| formula | symmetry | system | experiment | method | remark | result |
|---|---|---|---|---|---|---|
| tetragonal Cu$_{2}$ScSi$_{2}$ | I4/mmm | - | - | RPBE | +0.06 eV on another face | energy of nitrogen adsorption with the revised Perdew–Burke–Ernzerhof (RPBE) functional -0.52 eV |
| chalcopyrite AgAlSe2 | I-42d | at 2 GPa | AgAlSe2 (I-42d) at ambient pressure: band gap = 2.55 eV | HISS+SOC | - | computed minimum vertical band gap 2.837 eV |
| orthorhombic La$_{3}$OsSi$_{2}$ | Pnma | - | - | r2SCAN with the coupling to phonons | - | electronic heat capacity coefficient γ$_{el}$ (r2SCAN functional) 31.37 mJ/(mol K²) |
| RbAgSe2 | P4/mbm | (100) surface | - | r2SCAN+rVV10 | - | surface ionization potential (IP) 5.62 eV |
| FeSnPb | Ima2 | - | - | DFT-r2SCAN | - | average DOS within approximately ±0.2 eV of the Fermi level 0.525 states/eV per atom; spin polarization P close to the Fermi level -18.27 %; largest on-site spin moment 2.521 Bohr magnetons |
| GeSi2N2 | Cmc21 | - | - | DFT-r2SCAN | - | average volume per atom 14.3 Å3/atom |
| a-C$_{72}$B$_{28}$ (density 2.901 g/cm³) | - | - | - | r2SCAN+rVV10 | a learned potential made the glass; this method failed its lab check; its conductivities tend to be low | k$_{AF}$ (T = 600 K) 3.06 W/(m K) |
| monoclinic Sc$_{2}$W$_{3}$O$_{12}$ (scandium tungstate) | P2/c | - | - | DFT-r2SCAN | - | m$_{e}$* (10° from c*) 4.5 mₑ; effective electron mass at 10° to the a direction 7.2 mₑ; electron mass parallel to the b-axis 13 mₑ |
| orthorhombic F$_{18}$Ga$_{3}$K$_{4}$Li$_{3}$Tl$_{2}$ | Immm | (100) surface plane | - | DFT-r2SCAN | - | surface ionization potential (IP) 7.01 eV |
| KYTi2O6 | C2/c | - | - | DFT-HSE06 | - | computed bandgap energy 5.72 eV |
| AlSiP | P3m1 | holes | - | HSE06 + spin-orbit coupling | - | S at carrier concentration 1e+18 cm⁻³ and T = 600 K 618 uV/K; S at carrier concentration 1e+19 cm⁻³ and T = 600 K 420 uV/K; S at carrier concentration 1e+20 cm⁻³ and T = 600 K 230 uV/K; S at carrier concentration 1e+21 cm⁻³ and T = 600 K 83 uV/K |
| monoclinic AlAuPd$_{4}$ | C2/m | - | - | DFT-r2SCAN | - | maximum ρλ over the transport axes 14.6 ×10⁻¹⁶ Ω m² |
| rhombohedral F$_{6}$GeK$_{2}$Zn | R$\bar{3}$ | - | - | DFT-r2SCAN | - | electron band mass 0.75 mₑ |
| NaLiBe2Sb2 | P-3m1 | +2.4% uniaxial strain along [11-20] | - | DFT-PBEsol | - | lowest Γ-point phonon frequency excluding acoustic modes (imaginary reported as negative) 49.77 cm-1 |
| monoclinic AgLaSnTe$_{3}$ | P2$_{1}$/m | - | - | r2SCAN+rVV10 | - | n-type DOS effective mass 0.86 mₑ; effective density of states for electrons at T = 300 K 2e+19 cm^-3; energy separation between the two lowest conduction bands 0.01 eV; hole mass 0.35 mₑ; density-of-states mass m$_{d}$* for holes 0.55 mₑ; valence-band effective DOS at 300 K 1e+19 cm^-3 |
| orthorhombic As$_{3}$Ca$_{4}$ | Pbam | H$_{\mathrm{i}}$, in the growth that favours it most | - | r2SCAN+rVV10 with HSE06 band edges | - | formation energy for E$_{F}$ in the middle of the band gap 1.04 eV |